Computed values

LiCuNiF<sub>6</sub> (space group P4<sub>2</sub>nm, no. 102) was studied in r²SCAN+U, where its distance to the convex hull equals 0.0 meV atom⁻¹ and its crystal density equals 4.30 g/cm3.
Within r²SCAN+U, BiV<sub>5</sub>O<sub>10</sub> (space group C2/m, no. 12) is found to have an occupation n_2p per O atom of 4.9 and a VBM-referenced center of mass of the occupied O 2p partial DOS of -4.59 eV.
Sr<sub>3</sub>Al<sub>2</sub>Si<sub>2</sub> (space group Immm, no. 71) was studied in r²SCAN + SOC (remark: The undoped crystal's own electrons and holes change the coefficient by 10 μV/K or more up to 10²¹ per cm³ at 300 K, up to 10²¹ at 600 K and up to 10²¹ at 900 K, and the second set's often at heavier doping and lower temperature too. Those values, of which some even have their sign reversed, hang on the overlap, and on giving electrons and holes the same relaxation time. r2SCAN can close a real gap. HSE06 gives these bands no gap), where its σ<sub>c</sub>/τ (undoped, 300 K) equals 11 ×10¹⁸ per Ω m s, its σ<sub>c</sub>/τ (undoped, 600 K) equals 11 ×10¹⁸ per Ω m s and its σ<sub>c</sub>/τ (undoped, 900 K) equals 11 ×10¹⁸ per Ω m s.
cotunnite-type strontium dihydride was studied in r²SCANh, where its heat of formation equals -0.67 eV atom⁻¹. Experimentally, SrH2 (Pnma) has a formation enthalpy of -176.6 kJ/mol (combustion or solution calorimetry).
Cs3Sr2Cl7 (space group I4/mmm) was studied in r²SCAN+rVV10, where its distance to the convex hull equals 35 meV atom⁻¹, its E<sub>coh</sub> equals 3.90 eV atom⁻¹ and its crystal density equals 3.07 g/cm3.
Hf<sub>10</sub>VSb<sub>5</sub> (space group I422, no. 97) was studied in DFT-r2SCAN, where its D(E<sub>F</sub>) equals 0.66 per eV per atom.
magnesium metasilicate post-perovskite (space group Cmcm, no. 63) (+1.12% shear, axes [010] and [100]) was studied in HISS (remark: without LO-TO splitting), where its highest phonon wavenumber at q = 0 (without LO–TO splitting) equals 866 1/cm. In the lab, unstrained MgSiO3 (R-3) shows a highest zone-centre phonon of 802 cm⁻¹ (powder, 293 K, Raman spectroscopy).
Within r²SCAN+rVV10, NbSe<sub>2</sub> (niobium(IV) selenide) (space group P6<sub>3</sub>mc, no. 186) is found to have an average QTAIM charge of Nb of 1.53 e and an average QTAIM charge of Se of -0.77 e.
Within DFT-PBEsol, Zn<sub>7</sub>Se<sub>6</sub>Te (space group R3m, no. 160) is found to have a CBM effective mass of 0.08 m_e.
Within DFT-r2SCAN, Zr<sub>2</sub>BiSb<sub>2</sub> (space group P4/mbm, no. 127) is found to have a mean Bader atomic volume of zirconium of 16.1 Å^3, a mean Bader atomic volume of bismuth of 31.6 Å^3 and a mean Bader atomic volume of antimony of 29.9 Å^3.
Within DFT-r2SCAN, BaIr(PO4)2 (space group C2/m) is found to have a magnetization M of 0.00 μB/atom.
Within DFT (LDA), B1-molybdenum mononitride is found to have a DOS within ~0.4 eV of E<sub>F</sub> of 0.807 states/eV per atom.
Within DFT-r2SCAN, Th<sub>3</sub>AlC<sub>3</sub> (space group P4/mmm, no. 123) is found to have an ε<sub>2</sub>^inter(0.5 eV) of 29, an ε<sub>2</sub>^inter(0.75 eV) of 26, an ε<sub>2</sub>^inter(1 eV) of 26, an ε<sub>2</sub>^inter(1.25 eV) of 15, an ε<sub>2</sub>^inter(1.5 eV) of 15 and an ε<sub>2</sub>^inter(2 eV) of 14.
Within MS-PBEl, the Zr<sub>Sc</sub> defect (next to 2 As and 3 S) in Sc<sub>8</sub>As<sub>4</sub>S<sub>3</sub> (space group C2/m, no. 12) (1 of 16 replaced) is found to have a DOS within ~0.4 eV of E<sub>F</sub> of 0.393 states/eV per atom.
TiMnRhGe (space group F-43m, no. 216) was studied in HISS, where its computed electronic band gap equals 1.25 eV.
Li<sub>2</sub>NiP<sub>2</sub> (space group P4/mbm, no. 127) was studied in DFT-r2SCAN, where its average interband contribution to Im(ε) in the 800–2500 nm range equals 3.6.
PdCuSb<sub>2</sub> (space group P-3m1, no. 164) was studied in DFT-r2SCAN, where its Pd 4d partial density of states at the Fermi level per eV per Pd atom equals 0.21, its Cu 3d partial density of states at the Fermi level per eV per Cu atom equals 0.14, its Sb 5s partial density of states at the Fermi level per eV per Sb atom equals 0.069 and its Sb 5p partial density of states at the Fermi level per eV per Sb atom equals 0.49.
BaPt<sub>2</sub>CuGa<sub>4</sub> (space group R-3m, no. 166) was studied in DFT-r2SCAN, where its Drude plasma energy ħΩ_p equals 5.37 eV, its root-mean-square Fermi velocity equals 7.33 ×10⁵ m/s, its bulk resistivity × electron mean free path equals 13.5 ×10⁻¹⁶ Ω m², its smallest principal plasma frequency equals 2.94 eV, its highest plasma frequency ω<sub>p</sub> in any direction equals 6.24 eV and its electrical resistivity times electron mean free path (ρ·λ) for transport along the best axis equals 10.4 ×10⁻¹⁶ Ω m².
Within DFT-r2SCAN, MoGaGe (space group Fdd2, no. 43) is found to have a modulus of elasticity in shear of 105 GPa and an elastic modulus (E) of 262 GPa.
Within DFT-r2SCAN, ScMgPdSn (space group F-43m, no. 216) is found to have an occupation n_3d per Sc atom of 2.0, a Sc 3d-band center vs. E<sub>F</sub> (occupied states) of -2.20 eV, an occupation n_4d per Pd atom of 9.5, a Pd 4d-band center vs. E<sub>F</sub> (occupied states) of -3.17 eV, an occupation n_5s per Sn atom of 1.5 and a Sn 5s-band center vs. E<sub>F</sub> (occupied states) of -8.15 eV.
Y<sub>6</sub>Co<sub>2</sub>Ga (space group Immm, no. 71) was studied in DFT-r2SCAN, where its fractional change in magnetic moment per fractional change in volume equals 3.30 and its inverse volume compressibility equals 52.9 GPa.
CmHI<sub>2</sub> (space group R3m, no. 160) was studied in r²SCAN+rVV10 shifted to the HSE06 gap, where its n(0) equals 2.28, its high-frequency dielectric constant equals 5.21, its real part of the complex refractive index at 589 nm equals 2.37, its optical anisotropy Δn in the long-wavelength limit equals 0.018, its birefringence value (Δn) at λ = 589 nm equals 0.027 and its Abbe value equals 20.
Fe<sub>5</sub>Ni<sub>3</sub> (space group Cmmm, no. 65) was studied in DFT-r2SCAN, where its volume per atom equals 11.4 Å^3/atom.
ScPtCu<sub>2</sub> (space group I4/mmm, no. 139) was studied in phonons alone in r²SCAN, at 300 K, where its electron MFP at 300 K from r²SCAN equals 13.7 nm.
In2PbBr2I2 (space group C2/m) (+0.8% biaxial strain in the (100) plane) was studied in DFT-r2SCAN, where its maximum first-shell Pb–neighbour separation r<sub>max</sub> equals 3.232 Å and its (100) out-of-plane strain equals -0.885 %.
Within HSE06 + SOC, Zr<sub>2</sub>Ni<sub>2</sub>GaSb (space group I-42d, no. 122) is found to have an intrinsic Seebeck coefficient at 600 K with DOS scattering of -562 μV K⁻¹ and an intrinsic Seebeck coefficient at 900 K with DOS scattering of -406 μV K⁻¹.
EuBi<sub>2</sub> (space group Cmcm, no. 63) was studied in r²SCAN+rVV10, where its elastic stiffness constant C<sub>44</sub> equals 25.9 GPa, its elastic stiffness constant C<sub>55</sub> equals 37.3 GPa and its elastic stiffness constant C<sub>66</sub> equals 22.5 GPa.
V<sub>3</sub>O<sub>7</sub> (trivanadium heptaoxide) (space group Pmmn, no. 59) was studied in r²SCAN+U+rVV10 and HSE06, where its ε(0) equals 16.2.
Within DFT-PBEsol, Cd2BeSeTe2 (space group P3m1) (remark: doubtful) is found to have a phonon thermal conductivity along the c-axis at 300 K of 3.479 W m⁻¹ K⁻¹.
Within DFT-r2SCAN, the V<sub>Cd</sub> (q = 0) defect (site 2 of 2) in YCd<sub>2</sub>SbO<sub>6</sub> (space group R3, no. 146) (periodic cell with 40 atoms) is found to have a net spin magnetisation per cell of 2 μ_B and a largest single-site spin moment (m<sub>max</sub>) of 0.205 μ_B.
V<sub>2</sub>OS<sub>3</sub> (space group C2/m, no. 12) was studied in r²SCAN+rVV10, where its heat of formation equals -1.40 eV atom⁻¹.
Ca(SCN)2·4H2O (space group P3221) was studied in r²SCAN+rVV10, where its mean on-site interatomic force constant (IFC) for Ca equals 124 N/m, its mean on-site interatomic force constant (IFC) for C equals 774 N/m, its mean on-site interatomic force constant (IFC) for O equals 563 N/m, its mean on-site interatomic force constant (IFC) for N equals 618 N/m, its mean on-site interatomic force constant (IFC) for H equals 268 N/m and its mean on-site interatomic force constant (IFC) for S equals 217 N/m.